Computed values

LC-ωPBE gives a neutral Mg vacancy in LiMgFeO3 [C2] (36-atom cell) a calculated largest eigenvalue gap in the neighborhood of the Fermi level of 6.566 eV, a calculated HOMO-LUMO gap of 6.566 eV, a total magnetization of the cell of 2 μ_B and a largest local magnetic moment (spin contribution) of 4.162 μ_B.

DFT (r2SCAN) predicts that NaAsSe2 [R-3m] has an atomic volume of 23.0 Å³ per atom. In experiments on NaAsSe2 (Pc), the volume is 25.47 Å³/atom (100 K, diffraction).

r2SCAN+rVV10 gives L10 IrTi (+3.6% shear strain between [001] and [100]) a calculated E$_g$ of 0.00 eV. When unstrained IrTi (phase not stated) is measured, the band gap is 0 eV (a metal, no gap).

DFT (r2SCAN) predicts that Ca$_2$GaRh$_2$Zn$_3$ [Cm] has a stiffness coefficient c$_{46}$ of 2.3 GPa.

rVV10 predicts that Cl$_6$F$_2$HLa$_3$ [Cm] has an E$_f$ of -2.81 eV/atom.

r2SCAN+rVV10 gives CrK$_2$NpSe$_4$ [P2/m] a magnitude of m$_s$(Cr) with SOC of 3.24 μ_B, a magnitude of m$_s$(Np) with SOC of 3.41 μ_B and a net spin magnetic moment including spin–orbit interaction of 6.87 μB per formula unit.

hybrid DFT (HSE06) predicts that ordered Mg$_{0.75}$Cd$_{0.25}$O (100) [Pmn2$_1$] (top layer O, then 2 Mg, from the bulk band edges) has a surface electron affinity of 3.18 eV.

hybrid DFT (HSE06) gives C$_9$H$_{12}$OS$_5$ [P-1] a calculated E$_g$ of 2.96 eV.

r2SCAN+U gives Y2MnF8 [C2/m] (at 300 K) a lattice thermal conductivity along the a axis within a single 100 nm grain of 1.9 W m-1 K-1, a lattice contribution to the thermal conductivity along b within one grain of size 100 nm of 3.4 W m-1 K-1 and a lattice thermal conductivity along the c axis within a single 100 nm grain of 2.2 W m-1 K-1.

DFT (PBEsol) gives B3GaN4 [P3m1] an atomic volume of 7.1 Å³ per atom.

r2SCAN+rVV10 with HSE06 band edges predicts that a film of orthorhombic antiperovskite Ba$_3$GeO(010) on tetragonal AgTcO$_4$(001) has a valence band discontinuity ΔE$_v$ (positive if higher in Ba$_3$GeO) of 2.58 eV and a conduction band discontinuity ΔE$_c$ (positive if higher in Ba$_3$GeO) of 0.65 eV.

r2SCAN + spin-orbit coupling gives AgNbS$_3$ [Cmcm] (remark: The undoped crystal's own electrons and holes change the coefficient by 10 μV/K or more up to 10¹⁹ per cm³ at 300 K, up to 10²⁰ at 600 K and up to 10²⁰ at 900 K, and the second set's often at heavier doping and lower temperature too. Those values hang on the overlap, and on giving electrons and holes the same relaxation time. r2SCAN can close a real gap. HSE06 gives these bands a gap of 0.29 eV) an intrinsic Seebeck coefficient along the c axis at 300 K of 37 μV/K, an intrinsic Seebeck coefficient along the c axis at 600 K of 45 μV/K and an intrinsic Seebeck coefficient along the c axis at 900 K of 50 μV/K.

r2SCAN+rVV10 gives As$_3$KNa [Fmmm] a nearest-neighbour spacing d(As–As) of 2.39 angstrom, a shortest Na–As distance of 3.11 angstrom and a shortest K–As distance of 3.43 angstrom.

MACE-MPA-0 (machine-learned potential) gives IrPtTi$_4$ [P4/mmm] a lowest zone-centre optic mode frequency (negative when imaginary) of 82.69 1/cm.

DFT (r2SCAN) gives Pd$_2$SbTe [P-6m2] an E$_f$ of -0.40 eV/atom.

DFT (r2SCAN) gives C$_2$La$_2$Mo [P4$_2$/mnm] an imaginary dielectric function ε$_2$ (interband only) at 0.5 eV of 35, an imaginary dielectric function ε$_2$ (interband only) at 0.75 eV of 35, an imaginary dielectric function ε$_2$ (interband only) at 1 eV of 38, an imaginary dielectric function ε$_2$ (interband only) at 1.25 eV of 28, an imaginary dielectric function ε$_2$ (interband only) at 1.5 eV of 23 and an imaginary dielectric function ε$_2$ (interband only) at 2 eV of 20.